Compound & Symmetry & System & measured & Theory & Remark & Result \\
\hline
Cu$_{2}$AlBSe$_{4}$ & I-4, no. 82 & - & - & DFT (r2SCAN) & - & hole mass (in the ab plane) 1.0 m_e; hole mass (along c) 0.69 m_e \\
MgCoAl$_{3}$ & Pnma, no. 62 & - & - & DFT (r2SCAN) & - & interband ε2 (0.5 eV) 75; interband ε2 (0.75 eV) 56; interband ε2 (1 eV) 53; interband ε2 (1.25 eV) 35; interband ε2 (1.5 eV) 26; interband ε2 (2 eV) 23 \\
Ca$_{2}$Pd$_{3}$Bi & R-3m, no. 166 & - & - & DFT (r2SCAN) & - & states at the Fermi level per eV per atom of its element (Ca 3d) 0.29; states at the Fermi level per eV per atom of its element (Pd 4d) 0.18; states at the Fermi level per eV per atom of its element (Bi 6s) 0.10; states at the Fermi level per eV per atom of its element (Bi 6p) 0.27 \\
δ-Gd$_{2}$Si$_{2}$O$_{7}$ & Pnma, no. 62 & - & Gd2Si2O7 (P-1): volume = 12.29 Å³/atom (diffraction) & DFT (r2SCAN) & - & volume 13.2 Å³ per atom \\
YRuSi$_{3}$ & I4mm, no. 107 & - & - & DFT (r2SCAN) & - & width of hyperbolic range 0.00 eV; mean interband ε2 from 800 to 2500 nm 28 \\
MnFeS$_{2}$ & P-4m2, no. 115 & temp. 600 K & - & r2SCAN+rVV10 & - & cubic forces at classical thermal displacements percent of harmonic 29; four phonon percent of heat carrying phonons scattering 27; tunnelling percent of conductivity 3 \\
Co2Al3 & I4/mmm & - & - & MACE-MPA-0 (machine-learned potential) & - & volume 12.2 Å³ per atom \\
PNO$_{2}$F$_{6}$ & C2/m, no. 12 & at 1 GPa & - & HSE06+D3 & - & theoretical band gap 5.84 eV \\
SrTl & Pm-3m, no. 221 & - & - & DFT (r2SCAN) & - & reflectance (450 nm) 59 %; reflectance (550 nm) 49 %; reflectance (633 nm) 74 %; reflectance (650 nm) 75 % \\
HoCoB$_{5}$O$_{10}$ & P2$_{1}$/c, no. 14 & - & - & r2SCAN+U & - & elastic constant (C11) 229 GPa; elastic constant (C12) 106 GPa; elastic constant (C13) 138 GPa; elastic constant (C22) 271 GPa; elastic constant (C23) 122 GPa; elastic constant (C33) 287 GPa \\
Na$_{3}$MoO$_{4}$Cl & P4/nmm, no. 129 & temp. 300 K & - & DFT (r2SCAN) & - & median free path (heat carriers) 4.9 nm; median speed (heat carriers) 2.2 km/s \\
Mg$_{6}$O$_{5}$Se & C2/m, no. 12 & - & - & DFT-PBEsol & without LO-TO splitting & top optical phonon 579 cm⁻¹ \\